Calculated properties

Crystal; Space group; Case; Functional; Remark; Result; experimental value
BaAgScS3; P21/m; electron transport; r2SCAN with spin–orbit coupling; The undoped crystal's own electrons and holes change the coefficient by 10 μV/K or more up to 10¹⁸ per cm³ at 900 K, and the second set's often at heavier doping and lower temperature too. Those values hang on the gap, and on giving electrons and holes the same relaxation time. r2SCAN usually makes a gap too narrow. HSE06 gives these bands a gap of 1.66 eV; "S at carrier concentration 1e+18 cm⁻³ and T = 900 K -571 μV/K; S at carrier concentration 1e+19 cm⁻³ and T = 900 K -397 μV/K; S at carrier concentration 1e+20 cm⁻³ and T = 900 K -206 μV/K; S at carrier concentration 1e+21 cm⁻³ and T = 900 K -59 μV/K"; -
Ta5Nb4; Fmmm; uniaxial ε_[010] = -2.25%, ε_⊥ = 0; optB88-vdW; -; mean density of states in a window of roughly ±0.2 eV centred on E_F 1.402 states/eV per atom; -
AgAlSe2; P-4m2; holes; HSE06 with spin–orbit coupling; -; "S at carrier concentration 1e+18 cm⁻³ and T = 900 K 776 μV/K; S at carrier concentration 1e+19 cm⁻³ and T = 900 K 577 μV/K; S at carrier concentration 1e+20 cm⁻³ and T = 900 K 382 μV/K; S at carrier concentration 1e+21 cm⁻³ and T = 900 K 196 μV/K"; -
Y6As2Te3S; C2/m; -; r2SCAN+rVV10; -; "n(Y 4d) per atom summed over filled states 2.1; n(As 4s) per atom summed over filled states 1.5; As 4s-band center vs. E_F (occupied states) -11.51 eV; n(As 4p) per atom summed over filled states 3.9; As 4p-band center vs. E_F (occupied states) -3.43 eV; n(Te 5s) per atom summed over filled states 1.6"; -
Sc2NiAl; Pmm2; -; r2SCAN; -; density of states at the Fermi level 0.43 per eV per atom; -
orthorhombic CoP; -; -; r2SCAN; -; volume per atom 11.3 Å³/atom; volume 11.66 Å³/atom (diffraction)
Sr3Ag2Au3; Cmcm; -; r2SCAN; -; "plasma energy 2.94 eV; RMS Fermi velocity 5.51 ×10⁵ m/s; ρ_0λ product 32.6 ×10⁻¹⁶ Ω m²; minimum unscreened plasma frequency 2.33 eV; maximum plasma frequency 3.58 eV; ρ_0λ along the best axis 22.5 ×10⁻¹⁶ Ω m²"; -
Y2Pd14B5; I41/amd; -; r2SCAN; -; density of states at the Fermi level 0.33 per eV per atom; -
Hf2Ta2AlC3; P63/mmc; -; r2SCAN; -; "CIELAB lightness L* 76; CIE a* 5; CIE b* 2; colour coordinate C* (CIELAB) 6"; -
Cs2ScBr5; P4/mmm; -; PBEsol; -; "arithmetic mean of the Voigt and Reuss shear moduli 6.16 GPa; Hill-averaged Young's modulus 15.59 GPa; second-order elastic constant C11 19.38 GPa; second-order elastic constant C12 1.82 GPa; second-order elastic constant C13 5.65 GPa"; -
FrPO2N2H4; P43212; -; r2SCAN; -; "zz component of the Fr electric-field-gradient tensor in its principal axis system -4.33 ×10²¹ V/m²; Fr quadrupolar asymmetry parameter η_Q 0.70; zz component of the P electric-field-gradient tensor in its principal axis system -4.09 ×10²¹ V/m²; P quadrupolar asymmetry parameter η_Q 0.78; zz component of the O electric-field-gradient tensor in its principal axis system 7.55 ×10²¹ V/m²; O quadrupolar asymmetry parameter η_Q 0.19"; -
ThOS; P4/nmm; -; RPBE; -; "a 4.001 Å; unit cell dimension c 6.842 Å"; a = 3.96, c = 6.75 Å (PbFCl type)
Pd2HfGe2; I4/mmm; -; HSE06; -; mean density of states in a window of roughly ±0.2 eV centred on E_F 0.344 states/eV per atom; -
bilayer with MoSe2 on top of HfNBr; -; -; r2SCAN+rVV10 with HSE06 band edges; -; conduction band offset (top layer relative to the bottom layer) 0.205 eV; -
W2CuPd3; Pmm2; -; r2SCAN; -; lowest zone-center optical phonon frequency (negative if imaginary) 65.40 1/cm; -
Ag3Cl5F; Imm2; -; rev-vdW-DF2; -; volume per atom 23.5 Å³/atom; -
In0.15Ge0.15Te0.7 glass; -; -; r2SCAN+rVV10; a learned potential made the glass; volumetric mass density 5.61 g/cm3; -
Ba4Cd2BiAs3; Cm; -; PBEsol; -; "speed of sound (shear waves, polycrystal) 1.847 km s⁻¹; elastic Debye temperature θ_D 190.5 K"; -
rutile CrO2; P42/mnm; -; r2SCAN+U; -; average interband ε₂ between 800 and 2500 nm 13; -
Ca3In2P4; Pnnm; -; r2SCAN; -; "m_e* along c 0.17 m_e; electron mass parallel to the a-axis 1.6 m_e; electron mass parallel to the b-axis 1.6 m_e"; -
cubic diamond (C); -; substitutional P atom complexed with a substitutional Ge atom; r2SCAN; -; "minimum energy found with respect to the nearest pair for charge +1 and defect–defect distance 2.52 Å -2.07 eV; minimum energy found with respect to the nearest pair for charge +1 and defect–defect distance 2.95 Å -2.08 eV; minimum energy found with respect to the nearest pair for charge +1 and defect–defect distance 3.56 Å -1.95 eV"; -
glassy Co0.74Al0.05Si0.07B0.14; -; -; r2SCAN; a learned potential made the glass; volumetric mass density 7.84 g/cm3; -
CrSe2; P63/mmc; -; r2SCAN+rVV10; -; "square root of the c-axis mean-square displacement (MSD) of Cr at 298 K 0.089 Å; root mean square atomic displacement (Cr, ⊥ c, 298 K) 0.081 Å; square root of the c-axis mean-square displacement (MSD) of Se at 298 K 0.088 Å; root mean square atomic displacement (Se, ⊥ c, 298 K) 0.089 Å"; -
Im-3m Mo(100) on R-3c Al2O3(01-12); -; -; r2SCAN+rVV10 with HSE06 band edges; this method failed a lab check: a barrier's change between two metals on one substrate; "barrier height Φ_Bn 3.35 eV; barrier height Φ_Bp 4.84 eV"; -
MnV2S4; C2/m; -; r2SCAN; -; "depth of the other spin channel's band edge below the valence band maximum 0.10 eV; opposite-spin CBM relative to the overall CBM 0.30 eV"; -
LiAuI6; P-1; -; r2SCAN+rVV10; -; "shortest Au–I distance 2.67 Å; closest I–I contact distance 2.76 Å; shortest Li–I distance 2.89 Å"; -
TaNi2Zn; P4/mmm; -; r2SCAN; -; volume per atom 12.8 Å³/atom; -
NbPtSe2Te2; P-3m1; -; rVV10; without LO-TO splitting; highest Γ-point phonon frequency 233 1/cm; -
Ta2WSe2S4; P3m1; -; r2SCAN+rVV10; -; "resistivity × MFP, worst axis 413 ×10⁻¹⁶ Ω m²; degree of spin polarization of the current 14 %"; -
ThCr2Ge2; I4/mmm; (001) facet, outermost layer half a plane of Th, subsurface Ge; r2SCAN; -; Cr magnetic moment (topmost sites, within atomic spheres) 3.18 μ_B; -
V4Ni5Rh4; I4/m; -; r2SCAN; -; "real part of the dielectric function at 633 nm 1.3; imaginary relative permittivity (2nk) at 633 nm 48"; -
AlAs (100) (F-43m)/FeP2 (101) (Pnnm) junction; -; -; r2SCAN+rVV10; -; "interfacial work of separation 2.28 J m-2; minimum interfacial distance 2.32 Å; interface dipole 0.823 eV"; -